Calculated properties

We ran DFT (r2SCAN) on I4 Mn1 Na2 in No. 121 and found that its density is 3.14 g/cm3, its formation energy with respect to competing phases is 59 meV per atom and its cohesive energy (E_coh) is 2.63 eV per atom.
We ran DFT (r2SCAN) on Mg1 Pd1 Te1 in No. 216 and found that its formation energy per atom is -0.74 eV per atom.
We ran DFT (r2SCAN) on C1 Ta1 W1 in No. 156 (on the lattice of TaNbC) and found that its bulk resistivity at room temperature is 15.8 μΩ-cm.
When ScNi2H6 in P6/mmm is calculated with DFT (r2SCAN), the density is 4.54 g/cm3, the formation energy with respect to competing phases is 4 meV per atom, the cohesive energy (E_coh) is 3.34 eV per atom and the N(E_F) is 0.09 per eV per atom.
When wurtsalt ZnZrN2 in P3m1 is calculated with DFT (r2SCAN), the electron density-of-states effective mass is 9.04 m_e, the smallest principal value of the conduction-band effective mass tensor is 0.97 m_e, the heaviest principal electron mass is 12.34 m_e, the splitting between the lowest and next conduction bands at the conduction band minimum is 2.24 eV, the hole density-of-states effective mass is 1.22 m_e and the effective hole mass m_h* along the direction of smallest mass is 0.46 m_e.
When Rh/Rh(100) at 620 K and 0.1 ML/s is calculated with PBE barriers and bonds in kinetic Monte Carlo, the log10 of the island density in cm⁻² is 12.25 and the bare area fraction of the seed at θ = 1 ML is 9.41 %.
When Hg3 O2 in No. 2 is calculated with rev-vdW-DF2, the density is 11.30 g/cm3.
We ran DFT (PBEsol) on B1 LiCl (+2% biaxial strain in the (110) plane) and found that its frequency of the lowest Γ-point optical mode (negative values denote imaginary frequencies) is 164.1 cm-1, its direction-averaged optical dielectric constant is 3.042 and its isotropically averaged refractive index n(λ → ∞) is 1.744. In experiments on unstrained LiCl (Fm-3m), the refractive index is 1.662 (at 589.3 nm, immersion method). In experiments on unstrained LiCl (rocksalt, Fm-3m), the electronic permittivity is 2.7 (long-wavelength electronic).
We ran PET-OMat-S (machine-learned potential) on Ge1 Si1 Sn1 in No. 8 and found that its cell volume per atom is 26.4 Å³/atom.
We ran DFT (r2SCAN) on Ag1 O1 Se1 Y1 in No. 129 and found that its magnetic moment per atom is 0.00 μB/atom.
When Bi8 Pt3 in No. 148 is calculated with a learned potential, which relaxed it where DFT didn't, the volume of the structure optimised with an ML potential alone is 26.62 Å³/atom, the MLFF formation energy at the MLFF-optimized geometry is -0.104 eV per atom and the ML-predicted energy above hull at the ML-relaxed geometry is 61 meV per atom.
We ran DFT (PBE) on D022 VAl3 (+1.5% uniaxial strain along [110]) (remark: doubtful) and found that its electronic DOS in a window of about ±0.2 eV centered on the Fermi energy is 0.204 states/eV per atom.
We ran HSEsol on Ba3 Ge7 S17 in No. 1 and found that its magnetic moment per atom is 0.00 μB/atom.
We ran DFT (r2SCAN) on alpha-ThSi2-type LaGe2 in No. 141 and found that its density is 6.52 g/cm3, its formation energy with respect to competing phases is 13 meV per atom, its cohesive energy (E_coh) is 4.64 eV per atom and its N(E_F) is 0.39 per eV per atom. In the lab, LaGe2 (I41/amd) shows a density of 7.059 g/cm³ (α-ThSi2 type, pycnometric).
We ran MACE-MPA-0+D3(BJ) (machine-learned potential) on Hf2 Mg1 O6 Zn1 in No. 146 and found that its shear modulus (VRH average) is 58.85 GPa, its modulus of elasticity (Hill average) is 156.8 GPa, its elastic stiffness coefficient c11 is 281.6 GPa, its elastic stiffness coefficient c12 is 139.6 GPa, its elastic stiffness coefficient c13 is 91.51 GPa and its elastic stiffness coefficient c33 is 215.7 GPa.
We ran the learned potential PET-MAD, at its own relaxed structure and not DFT's on C1 Cl2 Nb2 in No. 166 and found that its volume after relaxation with a machine learning potential is 16.25 Å³/atom, its formation energy from a machine learning potential at its own optimized geometries is -1.106 eV per atom and its energy relative to competing phases from a machine-learning potential at its own optimized geometries is 125 meV per atom.